Calculated properties

C₁₄H₁₈BrNO₄S (P2₁) was studied in r²SCAN+rVV10 shifted to the HSE06 gap, where its onset of direct absorption at 1 per μm equals 5.25 eV, its calculated onset above band gap equals 0.02 eV, its onset of direct absorption at 10 per μm equals 5.25 eV, its direct absorption at 589 nm equals 0.00 per μm and its efficiency of an ideal solar cell 0.5 μm thick by direct absorption equals 0.0 %.
BaAg₆Sn₄ (P6̄m2) was studied in DFT-r2SCAN, where its width of hyperbolic range equals 0.00 eV and its mean interband ε2 from 800 to 2500 nm equals 52.
Within DFT-r2SCAN, Mg₆In₅ (Cmmm) is found to have a unscreened plasma energy of free electrons of 6.42 eV, a least unscreened plasma energy over polarisations of 5.99 eV, a lowest plasmon of 11.34 eV, a plasmonic quality −ε1/ε2 at 633 nm of 0.93, a sunlight absorbed by an opaque piece of 20 % and a daylight through a 10 nm film of 14 %.
Within r²SCAN+U, Y₂Ni₂O₅ (Pna2₁) is found to have a largest atomic moment of 1.65 μB, a magnetisation of 0.00 T and a lead of parallel spins over the best other order of -23 meV per magnetic atom.
Within DFT-r2SCAN, NiPt (R3̄m) ((101̄0) in-plane biaxial strain of +2.25%, no out-of-plane cell relaxation) is found to have a density of states within about 0.2 eV of the Fermi level of 0.579 states/eV per atom, a mean Fermi velocity of 5.619 10⁵ m/s, a spin polarisation near the Fermi level of -35.78 %, a largest spin moment on one atom of 1.032 μB, an energy relative to the unstrained cell of 19.98 meV/atom and a mean in-plane stress, positive in tension of 9.977 GPa. Measurements on unstrained Ni0.5Pt0.5 (alloy, Fm-3m) find an ordered moment of 0.28 μB (for Ni, magnetic diffuse neutron scattering).
ReW3S7Te (P3m1) was studied in r²SCAN+D3(BJ)+SOC, where its net moment equals 0.05 μB per atom.
AuBi₃O₆ (P2/m) was studied in PBEsol+U (remark: doubtful), where its hole mass (harmonic mean over directions) equals 1.369 m_e.
Within DFT-r2SCAN, Ca₂WN₃ (P1̄) is found to have a mean Bader charge (Ca) of 1.50 e, a mean Bader charge (W) of 1.91 e and a mean Bader charge (N) of -1.64 e.